First-principles data

tetragonal LuCu$_{2}$O$_{4}$ in I4$_{1}$/a, #88 (uniaxially strained by +1% along [001]) was studied in PBEsol+DMFT, where its linear specific heat coefficient γ equals 21.161 mJ/(mol K²).
Within PBEsol+DMFT, trigonal NiCuSb$_{2}$ in P$\bar{3}$m1, #164 is found to have a linear specific heat coefficient γ of 3.788 mJ/(mol K²).
Within PBEsol+DMFT, hexagonal niobium monoarsenide (NbAs) in P$\bar{6}$m2, #187 is found to have a linear specific heat coefficient γ of 0.870 mJ/(mol K²). When NbAs (I41md) is measured, the Sommerfeld coefficient is 0.09 mJ/(mol K²) (below 7 K, by thermal relaxation calorimetry, on three single crystals together).
Within PBEsol+DMFT, monoclinic Ag$_{2}$CuInS$_{4}$ in C2, #5 is found to have a linear specific heat coefficient γ of 17.160 mJ/(mol K²).
Within PBEsol+DMFT, BaCo2Sn2 in I4/mmm (on the lattice of BaIr2Sn2) is found to have a linear specific heat coefficient γ of 22.295 mJ/(mol K²).
Within PBEsol+DMFT, monoclinic Zr$_{5}$Ru in C2/m, #12 is found to have a linear specific heat coefficient γ of 18.750 mJ/(mol K²).
monoclinic Pt$_{2}$Ni in C2/m, #12 was studied in PBEsol+DMFT, where its linear specific heat coefficient γ equals 16.938 mJ/(mol K²).
triclinic Hf$_{2}$NbVN$_{4}$ in P$\bar{1}$, #2 (P$\bar{1}$ ordered phase, 60% dissimilar pairs) was studied in PBEsol+DMFT, where its linear specific heat coefficient γ equals 4.632 mJ/(mol K²).